DFT results

Formula  Space group  Case  Method  Result  measured
MgO  Pm-3n  -  GGA-PBEsol  frequency of the lowest Γ-point optical mode (negative values denote imaginary frequencies) 186.9 cm-1; directionally averaged linear coefficient of thermal expansion (CTE) at room temperature 4.666 ppm/°C; Grüneisen γ(300 K) 0.666; constant-pressure heat capacity at room temperature 36.54 J/(mol K); entropy at 298.15 K 30.60 J/(mol K)  MgO (Fm-3m): Grüneisen parameter 1.59 (298 K), standard entropy 26.78 J/(mol K) (298 K); MgO (periclase, Fm-3m): linear thermal expansion coefficient 13 10⁻⁶/K, heat capacity 37.15 J/(mol K) (298 K)
GaSiP  R3m  -  r²SCAN  frequency of the lowest Γ-point optical mode (negative values denote imaginary frequencies) 74.21 cm-1; directionally averaged linear coefficient of thermal expansion (CTE) at room temperature 4.641 ppm/°C; α_⊥c(300 K) 4.664 ppm/°C; c-axis coefficient of thermal expansion (CTE) at room temperature 4.595 ppm/°C; Grüneisen γ(300 K) 0.721; constant-pressure heat capacity at room temperature 63.33 J/(mol K)  -
Sc2InYN4  P2/m  -  r²SCAN  frequency of the lowest Γ-point optical mode (negative values denote imaginary frequencies) 118.7 cm-1; directionally averaged linear coefficient of thermal expansion (CTE) at room temperature 8.535 ppm/°C; Grüneisen γ(300 K) 1.858; constant-pressure heat capacity at room temperature 161.76 J/(mol K); entropy at 298.15 K 153.04 J/(mol K)  -
InScO3  P6_3/mmc  -  PET-OMAD-S (machine-learned potential)  frequency of the lowest Γ-point optical mode (negative values denote imaginary frequencies) 69.93 cm-1; directionally averaged linear coefficient of thermal expansion (CTE) at room temperature 5.857 ppm/°C; α_⊥c(300 K) 5.152 ppm/°C; c-axis coefficient of thermal expansion (CTE) at room temperature 7.269 ppm/°C; Grüneisen γ(300 K) 1.080; constant-pressure heat capacity at room temperature 99.15 J/(mol K)  -
CsBe4As3  P4/mmm  -  r²SCAN  frequency of the lowest Γ-point optical mode (negative values denote imaginary frequencies) 63.61 cm-1; directionally averaged linear coefficient of thermal expansion (CTE) at room temperature 15.90 ppm/°C; α_⊥c(300 K) 14.07 ppm/°C; c-axis coefficient of thermal expansion (CTE) at room temperature 19.57 ppm/°C; Grüneisen γ(300 K) 1.249; constant-pressure heat capacity at room temperature 173.52 J/(mol K)  -
Te  P3_121  at p = 1 GPa  GGA-PBEsol  frequency of the lowest Γ-point optical mode (negative values denote imaginary frequencies) 79.98 cm-1; directionally averaged linear coefficient of thermal expansion (CTE) at room temperature 11.65 ppm/°C; α_⊥c(300 K) 15.16 ppm/°C; Grüneisen γ(300 K) 1.082; constant-pressure heat capacity at room temperature 24.78 J/(mol K); entropy at 298.15 K 48.08 J/(mol K)  Te (P3121) at ambient pressure: Grüneisen parameter 1.28 (298 K), standard entropy 49.52 J/(mol K) (298 K); Te (hexagonal, P3121) at ambient pressure: linear thermal expansion coefficient 16.8 10⁻⁶/K (293 K), linear thermal expansion coefficient 27.2 10⁻⁶/K (in the basal plane, 300 K), heat capacity 25.6 J/(mol K) (298 K)
ZrSn2O6  P-31m  -  PET-OMAD-S (machine-learned potential)  frequency of the lowest Γ-point optical mode (negative values denote imaginary frequencies) 97.59 cm-1; directionally averaged linear coefficient of thermal expansion (CTE) at room temperature 4.841 ppm/°C; Grüneisen γ(300 K) 1.010; constant-pressure heat capacity at room temperature 173.97 J/(mol K); entropy at 298.15 K 166.14 J/(mol K)  -
hafnon (HfSiO4)  -  -  r²SCAN  frequency of the lowest Γ-point optical mode (negative values denote imaginary frequencies) 147.1 cm-1; directionally averaged linear coefficient of thermal expansion (CTE) at room temperature 2.879 ppm/°C; Grüneisen γ(300 K) 0.812; constant-pressure heat capacity at room temperature 99.42 J/(mol K); entropy at 298.15 K 88.38 J/(mol K)  linear thermal expansion coefficient 2.77 10⁻⁶/K (polycrystal, 298 K, high-temperature XRD)
Sc3Se  Cmcm  -  PET-OMAD-S (machine-learned potential)  frequency of the lowest Γ-point optical mode (negative values denote imaginary frequencies) 94.39 cm-1; directionally averaged linear coefficient of thermal expansion (CTE) at room temperature 12.19 ppm/°C; Grüneisen γ(300 K) 1.271; constant-pressure heat capacity at room temperature 95.48 J/(mol K); entropy at 298.15 K 129.64 J/(mol K)  -
ScNiC2  Amm2  -  GGA-PBEsol  frequency of the lowest Γ-point optical mode (negative values denote imaginary frequencies) 221.9 cm-1; directionally averaged linear coefficient of thermal expansion (CTE) at room temperature 8.150 ppm/°C; Grüneisen γ(300 K) 1.400; constant-pressure heat capacity at room temperature 74.52 J/(mol K); entropy at 298.15 K 70.84 J/(mol K)  -
pilsenite (Bi4Te3)  -  -  PET-OMAD-S (machine-learned potential)  frequency of the lowest Γ-point optical mode (negative values denote imaginary frequencies) 35.45 cm-1; directionally averaged linear coefficient of thermal expansion (CTE) at room temperature 13.59 ppm/°C; Grüneisen γ(300 K) 1.171; constant-pressure heat capacity at room temperature 174.93 J/(mol K); entropy at 298.15 K 372.12 J/(mol K)  standard entropy 385.2 J/(mol K) (powder, 298 K, EMF of concentration cells)
Lu3AlN  Pm-3m  -  r²SCAN  frequency of the lowest Γ-point optical mode (negative values denote imaginary frequencies) 91.33 cm-1; directionally averaged linear coefficient of thermal expansion (CTE) at room temperature 8.063 ppm/°C; Grüneisen γ(300 K) 1.356; constant-pressure heat capacity at room temperature 114.90 J/(mol K); entropy at 298.15 K 164.70 J/(mol K)  -
Heusler alloy TiRu2Ge  -  -  r²SCAN  frequency of the lowest Γ-point optical mode (negative values denote imaginary frequencies) 204.3 cm-1; directionally averaged linear coefficient of thermal expansion (CTE) at room temperature 7.021 ppm/°C; Grüneisen γ(300 K) 1.914; constant-pressure heat capacity at room temperature 92.48 J/(mol K); entropy at 298.15 K 107.12 J/(mol K)  -
ScIn2AlN4  I-4  -  r²SCAN  frequency of the lowest Γ-point optical mode (negative values denote imaginary frequencies) 142.5 cm-1; directionally averaged linear coefficient of thermal expansion (CTE) at room temperature 3.333 ppm/°C; Grüneisen γ(300 K) 0.722; constant-pressure heat capacity at room temperature 145.84 J/(mol K); entropy at 298.15 K 140.80 J/(mol K)  -
In2PAs  P-4m2  -  PET-OMAD-S (machine-learned potential)  frequency of the lowest Γ-point optical mode (negative values denote imaginary frequencies) 45.64 cm-1; directionally averaged linear coefficient of thermal expansion (CTE) at room temperature 5.850 ppm/°C; Grüneisen γ(300 K) 0.710; constant-pressure heat capacity at room temperature 93.28 J/(mol K); entropy at 298.15 K 142.88 J/(mol K)  -
CdHg2S3  I-4m2  -  GGA-PBEsol  frequency of the lowest Γ-point optical mode (negative values denote imaginary frequencies) 26.18 cm-1; directionally averaged linear coefficient of thermal expansion (CTE) at room temperature 3.031 ppm/°C; Grüneisen γ(300 K) 0.359; constant-pressure heat capacity at room temperature 140.34 J/(mol K); entropy at 298.15 K 247.38 J/(mol K)  -